Measured properties

[lab-measured] CaC2 (I4/mmm, Z = 2, powder, diffraction): unit-cell volume = 96.64 Å³
[lab-measured] HoFe4Cu3O12 (Pn-3, 40 atoms per cell, 100 K, diffraction): unit-cell volume = 388.4 Å³
[lab-measured] Li2ZrN2 (P-3m1, 5 atoms per cell, powder diffraction): unit-cell volume = 51.04 Å³
[lab-measured] GaBO3 (R-3c, hexagonal axes, Z = 6, single crystal, 293 K, single-crystal X-ray diffraction): unit-cell volume = 256.8 Å³